formula, symmetry, case, method, spin magnetic moment of Mn [μ_B], observed
Cu2MnAl Heusler alloy, Fm-3m, -, RPBE, 3.49, "ordered moment = 4 μB (Heusler, for Mn)"
huebnerite manganese tungsten oxide, -, r2SCAN+U relaxed structure, r²SCAN with its own U and V, 4.26, "ordered moment = 4.5 μB (wolframite, monoclinic P2/c, for Mn, 9 K, neutron diffraction)"